r2SCAN meta-GGA run on intermetallic Mn4Co8Zn3In (space group Pm-3m) finished: magnetization M = 1.46 Bohr magnetons per atom
HSEsol run on Cd31PoSe24S8 (space group Cm) finished: magnetization M = 0.00 Bohr magnetons per atom
r2SCAN+U run on LiNbO3-type nickel titanium oxide finished: magnetization M = 0.00 Bohr magnetons per atom; vs lab value: NiTiO3 (R-3): saturation moment per atom 0.446 μB (in a saturating field, 1.5 K, pulsed-field magnetisation)
r2SCAN meta-GGA run on lanthanum silicide (La2Si) (space group P-62m) finished: magnetization M = 0.00 Bohr magnetons per atom